{"compound": "C6H4Ag2N4", "space_group": "P21/c", "method": "r2SCAN+rVV10", "rigidity modulus [GPa]": 20.2, "elastic modulus (E) [GPa]": 52.8, "Poisson's ratio": 0.30, "mass density [g cm⁻³]": 3.33, "K [GPa]": 19.6, "universal elastic anisotropy (AU)": 26}
{"compound": "cubic Sm2Ti2O7", "space_group": "Fd-3m", "method": "r2SCAN meta-GGA", "rigidity modulus [GPa]": 107, "elastic modulus (E) [GPa]": 274, "Poisson's ratio": 0.27, "mass density [g cm⁻³]": 6.31, "K [GPa]": 202, "universal elastic anisotropy (AU)": 0.00, "measured": "bulk modulus 185.4 GPa (pyrochlore, single crystal, single-crystal high-pressure XRD)"}
{"compound": "V2GeC MAX phase", "method": "r2SCAN meta-GGA", "rigidity modulus [GPa]": 108, "elastic modulus (E) [GPa]": 273, "Poisson's ratio": 0.27, "mass density [g cm⁻³]": 6.60, "K [GPa]": 196, "universal elastic anisotropy (AU)": 0.63, "measured": "density 6.49 g/cm³ (theoretical density from lattice parameters), bulk modulus 165 GPa (MAX phase)"}
{"compound": "tetragonal CaMnB4", "space_group": "P4/mmm", "method": "r2SCAN meta-GGA", "rigidity modulus [GPa]": 114, "elastic modulus (E) [GPa]": 273}
{"compound": "C6H5O3PSn", "space_group": "Cc", "method": "r2SCAN+rVV10", "rigidity modulus [GPa]": 8.9, "elastic modulus (E) [GPa]": 21.9, "Poisson's ratio": 0.23, "mass density [g cm⁻³]": 2.49, "K [GPa]": 10.4, "universal elastic anisotropy (AU)": 3.4}
{"compound": "monoclinic C4H12Cl4Se2Te", "space_group": "P21/c", "method": "r2SCAN+rVV10", "rigidity modulus [GPa]": 5.2, "elastic modulus (E) [GPa]": 13.6, "Poisson's ratio": 0.31, "mass density [g cm⁻³]": 2.51, "K [GPa]": 10.5, "universal elastic anisotropy (AU)": 2.3}
{"compound": "tetragonal Y4MgPd5", "space_group": "P4/mmm", "method": "r2SCAN meta-GGA", "rigidity modulus [GPa]": 36.9, "elastic modulus (E) [GPa]": 98.1, "Poisson's ratio": 0.33, "mass density [g cm⁻³]": 7.44, "K [GPa]": 96.8, "universal elastic anisotropy (AU)": 0.07}
{"compound": "orthorhombic FeAl2TeO8", "space_group": "Cmmm", "method": "r2SCAN+U", "rigidity modulus [GPa]": 143, "elastic modulus (E) [GPa]": 354, "Poisson's ratio": 0.24, "mass density [g cm⁻³]": 5.33, "K [GPa]": 218, "universal elastic anisotropy (AU)": 1.2}